DFT (r2SCAN) predicts that hexagonal strontium aluminate (space group P6₃22) has a net magnetization of 0.00 μB per atom.

DFT (PBE) gives L12 NbRh₃ a mean atomic volume of 14.7 Å³/atom. In the lab, it shows a volume of 14.43 Å³/atom (diffraction).